First-principles data

Q: What does GGA-PBEsol give for Ni₄Y₃Ge₄ in Immm?
A: The volume is 16.3 Å³/atom.

Q: What does r²SCAN give for orthorhombic perovskite NbEuO₃?
A: The mean Bader basin volume (Eu) is 17.4 Å³, the mean Bader basin volume (Nb) is 9.9 Å³ and the mean Bader basin volume (O) is 12.5 Å³.

Task: estimate the r²SCAN result for a dilute Os dopant in Ti₃GaN₂ in P6₃/mmc.
Answer: heat of solution of Os on Ga's site 0.32 eV, heat of solution of Os on Ga's site at saturation 1.34 eV and change of volume by one atom of Os on Ga's site -1.5 Å³

Task: estimate the HSE result for the (210) surface of PtAsP in P213 (ending in P over P and 2 Pt, from the bulk band edges).
Answer: surface electron affinity 4.39 eV

Task: estimate the r²SCAN result for GaZr₂P₃O₁₂ in R-3c.
Answer: nearest neighbours (P–O) 1.53 Å, nearest neighbours (Zr–O) 2.06 Å and nearest neighbours (Ga–O) 2.77 Å

Q: What does r²SCAN give for Ir₄Mg₄La₃ in Immm?
A: The absorption of a small sphere in water (400 to 700 nm) is 14 μm²/μm³ and the absorption of a small sphere in water (700 to 1350 nm) is 4.3 μm²/μm³.

Task: estimate the r²SCAN result for Ag2NbO3 in P4/mmm.
Answer: net moment 0.00 μB/atom

Q: What does r²SCAN give for CuTi₂Si₂ in C2/m?
A: The interband ε2 (3 eV) is 14 and the interband ε2 (5 eV) is 11.

Q: What does r²SCAN give for Cu₄As in I4/m?
A: The resistivity times mean free path along worst axis is 12.3 ×10⁻¹⁶ Ω m².

Q: What does r2SCAN+U give for NaPuCl4 in P4/mmm?
A: The magnetisation is 0.38 T.

Q: What does r2SCAN+rVV10 give for Co(0001) deposited on rhombohedral oxyfluoride-structured YOF(0001) (remark: this method failed a lab check: a work of adhesion's change between two substrates)?
A: The work of separation is 0.53 J/m², the work of adhesion (at most twice the metal's surface energy) is 0.53 J/m² and the contact angle is 143 degrees.

Task: estimate the GGA-PBEsol result for ordered PbS₀.₅Se₀.₅ in R-3m.
Answer: theoretical smallest direct gap 0.184 eV
In experiments on PbS0.5Se0.5 (alloy, Fm-3m), the band gap is 0.33 eV (300 K).

Task: estimate the r²SCAN result for AlScSi in P-62m.
Answer: mean Bader charge (Sc) 1.42 e, mean Bader charge (Al) 1.27 e and mean Bader charge (Si) -2.69 e

Task: estimate the r²SCAN result for KErO2 in R-3m (at 300 K).
Answer: lattice thermal conductivity within one 100 nm grain (a) 9.1 W/(m K), lattice thermal conductivity within one 100 nm grain (b) 9.1 W/(m K) and lattice thermal conductivity within one 100 nm grain (c) 2.6 W/(m K)

Q: What does r²SCAN give for ScNbPd2Sn2 in Pmn21?
A: The bulk over shear modulus is 2.23, the longitudinal sound speed is 5.05 km/s, the transverse sound speed is 2.67 km/s, the mean sound speed is 2.99 km/s, the Debye temperature is 324 K and the minimum lattice thermal conductivity is 0.77 W/(m K).

Task: estimate the r2SCAN+rVV10 result for In(001)/Ag₂SiS₃(001).
Answer: shortest distance across 2.82 Å and interface dipole -0.683 eV

Task: estimate the r²SCAN result for In₆LaSr₅ in Cmmm.
Answer: interband ε2 (3 eV) 6.1 and interband ε2 (5 eV) 4.0

Task: estimate the HSE result for InBa₂Li₄Sb₃ in P-4m2.
Answer: sizes of the largest moments within atomic spheres (In) 0.13 μB

Task: estimate the r2SCAN+rVV10 result for NH4NaS in R-3m.
Answer: mean Bader charge (Na) 0.85 e, mean Bader charge (N) -1.25 e, mean Bader charge (H) 0.46 e and mean Bader charge (S) -1.44 e

Q: What does r²SCAN give for In₄Ag₂PdBa in R-3m?
A: The shear modulus is 20.7 GPa, the Young's modulus is 55.3 GPa, the Poisson ratio is 0.33, the density is 7.73 g/cm³, the hydrostatic bulk modulus is 53.4 GPa and the universal anisotropy index is 2.7.

Task: estimate the r2SCAN+rVV10 result for Cs2AcScTe4 in P2/m.
Answer: energy of formation -1.58 eV/atom

Q: What does r2SCAN+U+rVV10 give for ordered Cs₀.₅Rb₀.₅CoBr₄ in P-1?
A: The energy above hull is 130 meV/atom and the density is 3.83 g/cm³.

Task: estimate the r2SCAN+rVV10 result for CrCsP₂Se₄S₃ in C2.
Answer: Neel temperature 5.6 K, mean field temperature 18 K, Curie Weiss temperature -26 K, magnon bandwidth 3.8 meV and fastest magnon speed 2.8 km/s

Task: estimate the DFT-LDA result for Al₄CuMo in I4/mmm.
Answer: volume 17.0 Å³/atom

Task: estimate the r²SCAN result for CdNi₂Sc₃ in P4/mmm.
Answer: energy of formation -0.44 eV/atom

Q: What does r²SCAN give for Y2AuO4 in I4/mmm?
A: The volume is 13.6 Å³/atom.

Q: What does r²SCAN give for Mn₂CaPN in Cmcm (at 600 K)?
A: The median free path (heat carriers) is 18 nm, the median speed (heat carriers) is 3.5 km/s and the median lifetime (heat carriers) is 5.0 ps.

Q: What does r²SCAN give for Fe₈Hf₃Y in R3m?
A: The net moment is 1.20 μB/atom.

Q: What does HSE give for MnSnVCl6 in P-31c?
A: The theoretical least direct gap is 3.30 eV and the theoretical band gap with spin-orbit coupling is 3.08 eV.

Task: estimate the HSE06+D3(BJ) result for BiMgSbF₁₂ in P1 (+1.5% biaxial strain in the (001) plane).
Answer: lowest optical phonon at the zone centre (negative if imaginary) 66.86 cm⁻¹

Q: What does r²SCAN give for ZrSnTe in P4/nmm?
A: The unscreened plasma energy of free electrons is 2.29 eV, the least unscreened plasma energy over polarisations is 0.81 eV, the lowest plasmon is 17.27 eV, the sunlight absorbed by an opaque piece is 52 %, the daylight through a 10 nm film is 22 % and the width of hyperbolic range is 0.41 eV.

Q: What does r2SCAN+rVV10 give for GaSr₂GeP in P2₁/m?
A: The mean Bader charge (Sr) is 1.42 e, the mean Bader charge (Ga) is 0.06 e, the mean Bader charge (Ge) is -1.26 e and the mean Bader charge (P) is -1.63 e.